[r²SCAN] Rb2BaCdF6 [P21/c]: mean atomic volume = 19.9 Å³ per atom
[r²SCAN] Mg2Ag3In [P-3m1]: mean atomic volume = 18.5 Å³ per atom
[MACE-MPA-0 (machine-learned potential)] Pd2AuCu [P4/mmm]: mean atomic volume = 15.3 Å³ per atom
[HISS+SOC] PdPt3In4 [Im-3m], +0.75% uniaxial strain parallel to [110]: mean atomic volume = 17.4 Å³ per atom
[PET-OMat-S (machine-learned potential)] Mg2Co3In [Cmmm]: mean atomic volume = 14.4 Å³ per atom
[r²SCAN] Hf2SiO6 [P2/c]: mean atomic volume = 11.8 Å³ per atom
[r²SCAN] Sc4SbN3 [P63/mmc]: mean atomic volume = 14.0 Å³ per atom
[MACE-MPA-0 (machine-learned potential)] SnSi8C [R3m], under 3 GPa: mean atomic volume = 19.1 Å³ per atom
[LDA] Hf2Zr2O [P-3m1]: mean atomic volume = 17.7 Å³ per atom
[optB88-vdW] Hg2Zn [P-3m1] (remark: doubtful: it relaxed to a cell whose proportions differ from the given one's by over 8%): mean atomic volume = 23.9 Å³ per atom
[r2SCAN+D3] yellow-phase CsPbI3: mean atomic volume = 45.1 Å³ per atom [measured: volume = 44.39 Å³/atom (293 K, diffraction)]
[r²SCAN] BaLa2ZnS5 [I4/mcm]: mean atomic volume = 24.4 Å³ per atom [measured: volume = 24.20 Å³/atom (diffraction)]